Calculated properties

Formula	Symmetry	Functional	Atomic volume [Å³/atom]	measured
germanium disulphide	#136	r2SCAN+D3(BJ)	19.6	GeS2 (I-42d): volume = 22.88 Å³/atom (diffraction)
CaYBiTe₂	#129	r2SCAN+rVV10	30.4	-
CsNaCdS2	P3m1	MS2	28.5	-
TiCu₆Zn	#12	r2SCAN meta-GGA	12.3	-
AgCuZn₄	#123	MACE-MPA-0 (machine-learned potential)	17.6	-
Zr₂InN	#194	SevenNet-0 (machine-learned potential)	17.8	-
Tl₂Sc₅N₄	#164	r2SCAN meta-GGA	14.6	-
ordered Ta₀.₅Nb₀.₅Te₂	#160	r2SCAN+D3(BJ)	26.8	-
ordered Sn₀.₂₅Ge₀.₇₅Te₂	#81	DFT (PBEsol)	33.1	-
radium oxide	#225	PET-MAD-S 1.6 (machine-learned potential)	23.3	-
Pd2NiGe4	R-3m	DFT (PBEsol)	16.2	-
ScIn₃GaN₅	#160	PET-OMAD-S (machine-learned potential)	14.4	-